Calculated properties

Within PET-OMAD-S (machine-learned potential), As2 B3 Ga1 Sb2 (space group Cm) (ε_[010] = +2%, uniaxial) is found to have a wavenumber of the lowest-lying optical phonon at the Brillouin zone centre (negative if imaginary) of 66.99 1/cm.

Within r²SCAN, Y6SiAs2Se3 (space group C2/m) is found to have an ε$_{2}$^inter(0.5 eV) of 2.5, an ε$_{2}$^inter(0.75 eV) of 0.73, an ε$_{2}$^inter(1 eV) of 0.78, an ε$_{2}$^inter(1.25 eV) of 1.8, an ε$_{2}$^inter(1.5 eV) of 2.7 and an ε$_{2}$^inter(2 eV) of 5.8.

Within r²SCAN, Ga5 Hf1 Ru1 (space group P4/mmm) is found to have a C11 of 205 GPa, a C12 of 49.3 GPa, a C13 of 101 GPa, a C33 of 199 GPa, a C44 of 57.2 GPa and a C66 of 29.3 GPa.

Al1 Cu2 Si1 Y1 (space group I4mm) was studied in r²SCAN, where its unscreened Drude ħω_p equals 5.87 eV, its minimum unscreened plasma energy over polarizations equals 5.43 eV, its lowest plasmon energy ħω_pl equals 14.89 eV, its plasmonic figure of merit −ε′/ε″ at 633 nm equals 0.06, its absorptance averaged over the solar spectrum in the opaque limit equals 42 % and its visible light transmittance of a 10 nm film equals 34 %.

CaAc2O4 (space group I4/mmm) was studied in r²SCAN, where its electron effective mass equals 0.52 m0.

Within r²SCAN, B1 Gd1 Ir1 N1 (space group P4/nmm) is found to have a main component V$_{zz}$ of the EFG tensor at Gd of -22.7 ×10²¹ V/m², an asymmetry parameter of the electric field gradient at Gd of 0.00, a magnitude of the Gd quadrupole coupling constant of 698 MHz, a Gd NQR frequency ν$_{NQR}$ (highest line) of 349 MHz and an asymmetry parameter of the electric field gradient at B of 0.00.

KNa2Te (space group R3m) was studied in r²SCAN+rVV10 (remark: the magnetic order is undecided), where its largest atomic magnetic moment equals 0.09 μB, its magnetization equals 0.06 T and its magnitude of the spin polarization at the Fermi level equals 54 %.

Within r²SCAN+U shifted to the HSE06 gap, MnVO3 (space group P-1) is found to have a zero-frequency electronic refractive index of 2.41, an electronic dielectric constant of 5.79, an index of refraction n for 589 nm light of 2.61, a zero-frequency electronic birefringence Δn(0) of 0.351, a birefringence Δn at 589 nm of 0.464 and a photon energy at which the direct absorption coefficient reaches 1 μm⁻¹ of 2.72 eV.

Within HSE, S1 Se1 (space group C2) is found to have a calculated smallest direct band-gap energy E$_{g}$,dir of 2.47 eV and a bandgap calculated with spin–orbit coupling (SOC) of 2.18 eV.

Mobile electrons in Bi1 I1 Se1 (space group Pnma) was studied in HSE06+SOC, where its maximum PF/τ at 300 K equals 12 ×10¹⁰ W/(m K² s), its maximum PF/τ at 600 K equals 20 ×10¹⁰ W/(m K² s) and its maximum PF/τ at 900 K equals 25 ×10¹⁰ W/(m K² s).

Fm-3m MgO(100) on I41/amd Mg2NF(001) was studied in r²SCAN+rVV10, where its work of separation equals 1.93 J/m^2, its smallest cross-interface atomic separation equals 2.05 angstrom and its dipole potential step across the interface equals -0.117 eV.

Within GGA-PBEsol, the neutral Vac$_\text{Sn}$ defect in In1 Pt9 Sn2 (space group P4/mmm) (24-site supercell) is found to have a density of states within about 0.4 eV of the Fermi energy of 0.661 states/eV per atom.

Pb1 Sn1 Te2 (space group P4/mmm) was studied in GW (G0W0 from HSE06), where its quasiparticle weight at the valence band maximum equals 0.76 and its quasiparticle weight at the conduction band minimum equals 0.77.

Ni5AuCu2In4 (space group P3m1) was studied in PBEsol+DMFT, where its highest long-lived on-site d-electron moment in the paramagnetic (PM) phase equals 0.186 μB and its largest instantaneous d-electron local moment equals 0.985 μB.

Within r²SCAN, ordered Cs$_{0.5}$Na$_{0.5}$SH (space group I4/m) is found to have a distance to the convex hull of 13 meV/atom, an atomization energy per atom of 2.92 eV/atom and a D$_{calc}$ of 2.62 g/cc.

C$_{9}$H$_{7}$NS (space group P2$_{1}$2$_{1}$2$_{1}$) was studied in r²SCAN+rVV10, where its calculated band-gap energy equals 3.06 eV.

Within r²SCAN+rVV10, glassy Ge$_{0.39}$Sb$_{0.28}$Se$_{0.2}$Te$_{0.13}$ (remark: a learned potential made the glass; its conductivities tend to be high) is found to have a minimum thermal conductivity κ$_{min}$ at 300 K from the Cahill model of 0.34 W m-1 K-1, a glass-limit thermal conductivity from Cahill's formula for T ≫ Θ$_{D}$ of 0.34 W m-1 K-1, a longitudinal sound velocity of 2.77 km s⁻¹ and a transverse speed of sound of 1.55 km s⁻¹.

Ba3 O8 Sb2 (space group R$\bar{3}$m) was studied in r²SCAN, where its n-type DOS effective mass equals 0.44 m0, its effective density of states in the conduction band at 300 K equals 7.2e+18 cm⁻³, its splitting between the lowest and second-lowest conduction bands equals 0.97 eV, its m$_{h}$ equals 2.5 m0, its m*$_{DOS}$,h equals 3.2 m0 and its effective density of states in the valence band at 300 K equals 1.4e+20 cm⁻³.

Within MS2, Ba2 S6 Sn1 Ti1 (space group R$\bar{3}$) (remark: doubtful: it includes the strain energy of another functional's geometry) is found to have a formation energy per atom of -1.47 eV/atom.

Within r²SCAN, Ir3 Pd1 Sc4 (space group P4/mmm) is found to have a DOS(E$_{F}$) (with SOC) of 0.32 per eV per atom.

Li3 P1 Te4 (space group I$\bar{4}$3m) was studied in GGA-PBEsol, where its wavenumber of the lowest-lying optical phonon at the Brillouin zone centre (negative if imaginary) equals 21.07 1/cm.

Within HSE06+SOC, holes in PbBi4Te7 (space group P-3m1) is found to have a Seebeck coefficient at 600 K and a carrier concentration of 1e+19 cm⁻³ of 103 μV/K and a Seebeck coefficient at 600 K and a carrier concentration of 1e+20 cm⁻³ of 163 μV/K.

Ir2 O12 Sr6 Ti1 (space group C2/m) was studied in r²SCAN, where its cell volume per atom equals 13.7 Å³/atom.

Within HSE06+SOC, Ag1 As2 (space group P2$_{1}$/c) is found to have an intrinsic σ/τ at 600 K of 0.00081 ×10¹⁸ per Ω m s and an intrinsic σ/τ at 900 K of 0.039 ×10¹⁸ per Ω m s.

Within r²SCAN+rVV10, Cr1 K2 S4 (space group Pnma) is found to have a main component V$_{zz}$ of the EFG tensor at Cr of -0.74 ×10²¹ V/m², an asymmetry parameter of the electric field gradient at Cr of 0.92, a magnitude of the Cr quadrupole coupling constant of 2.67 MHz and a Cr NQR frequency ν$_{NQR}$ (highest line) of 1.51 MHz.

The N$_\text{Al}$ defect in ordered Sc$_{0.5}$Al$_{0.5}$N (space group Pmc2$_{1}$) was studied in r²SCAN with HSE06 band edges, where its ZPL position for hole capture by a center of charge -1 equals 2.56 eV, its structural relaxation energy after a defect of charge -1 captures a hole equals 1.16 eV, its average vibrational quantum for hole capture by a center of charge -1 equals 60 meV, its Huang–Rhys factor (lower bound) for hole capture in the -1 charge state equals 19.5, its classical energy barrier for hole capture by multiphonon emission at charge -1 equals 0.42 eV and its emission peak energy for radiative hole capture in charge state -1 equals 1.40 eV.

Mn2PtGe (space group P4/mmm) (-2.4% uniaxial strain along [100]) was studied in r²SCAN, where its net magnetic moment μ equals 1.97 μ_B/atom.

Within r²SCAN, C8 Sc3 Ti13 (space group R$\bar{3}$m) is found to have a shear modulus G of 77 GPa and an elastic modulus of 194 GPa.

F6 Sn1 Sr1 (space group R$\bar{3}$m) was studied in GGA-PBEsol, where its electron effective mass equals 0.57 m0.

The (0001) surface of NbNi3 (space group P63/mmc) (6.4 Å film) was studied in GGA-PBEsol, where its work function φ equals 4.92 eV.

Co1 Ti2 Zr1 (space group Cmcm) was studied in r²SCAN, where its bulk elastic modulus equals 120 GPa.

Al2 Ga1 N3 (space group I$\bar{4}$m2) (ε_[001] = -1.5%, uniaxial) was studied in GGA-PBEsol, where its wavenumber of the lowest-lying optical phonon at the Brillouin zone centre (negative if imaginary) equals 212.7 1/cm, its mean electronic dielectric constant ε$_{∞}$ equals 4.987, its n$_{∞}$ (orientational average) equals 2.233 and its double refraction (n$_{e}$ − n$_{o}$) equals -0.002. In the lab, Al2 Ga1 N3 (alloy, P63mc) shows a refractive index of 2.176 (film, in the basal plane, prism coupling at 632.8 nm).